Calculated properties

compound	space group	system	theory	atomic volume [A^3/atom]	experiment
Ag4Zn2Ge	Cmmm	-	PET-OMat-S (machine-learned potential)	17.9	-
Ga2Zn3Ni3	Pmmm	-	SOGGA11	13.8	-
AlZnCo2Rh2Ti2	P-4m2	P-4m2 configuration, 33% heteroatomic pairs	DFT (r2SCAN)	13.1	-
Sc2AuLaTe6	Cmc21	-	DFT (r2SCAN)	34.5	-
PaCeRb2S4	P2/m	-	r²SCAN+rVV10	28.7	-
V2TiZrO8	P1	-	MACE-MPA-0 (machine-learned potential)	11.1	-
Al3Ni4Si	R3	-	DFT (r2SCAN)	11.7	-
MgCd5S5Se	Cm	-	DFT (r2SCAN)	25.5	-
VSSe	Cm	-	r²SCAN+D3(BJ)	18.8	-
CuMnSc2Si4	Amm2	(001) plane strained biaxially by -1.2%	CHGNet 0.3.0 (machine-learned potential)	14.4	-
Au5Zn2In	Cmmm	-	DFT (r2SCAN)	17.2	-
hexagonal PrO3H3	-	-	DFT (r2SCAN)	9.8	-
Sc4SbS2	Cmcm	-	DFT (r2SCAN)	20.4	-
Zn2GaSn	I-42d	-	DFT (r2SCAN)	20.2	-
Cd3Zn3SeTe5	P2/m	at 4.5 GPa	DFT (PBEsol)	22.5	-
ZrHfCTe	P-6m2	-	DFT (r2SCAN)	17.9	-
ZnHg2MgTe4	Pmm2	-2% [001] uniaxial strain	hybrid DFT (HSE06)	33.1	-
AgGaS2	P-4m2	-	DFT (PBEsol)	21.2	AgGaS2 (I-42d): volume 21.30 Å³/atom (diffraction)
MnCu2SiSSe3	Cm	-	DFT (PBEsol)	20.2	-
TaCsBr6	R-3	-	MS-PBEl	46.1	-
Zn9Ni4	I-43m	-	DFT (r2SCAN)	12.8	-
P2O2Te	I4/mmm	-	DFT (r2SCAN)	14.3	-
CoIrSr2Si2	P-4m2	-	optB88-vdW	22.6	-
C6H14N4O4S2	P-1	at 1 gigapascals	HSE06+D3	9.5	C6H14N4O4S2 (P-1) at ambient pressure: volume 10.37 Å³/atom (100 K, diffraction)